Dysprosium (Dy)
Ionization potential: 573 kJ/mol

Bismuth (Bi)
Ionization potential: 703 kJ/mol

Scandium (Sc)
Ionization potential: 633 kJ/mol

Technetium (Tc)
Ionization potential: 687 kJ/mol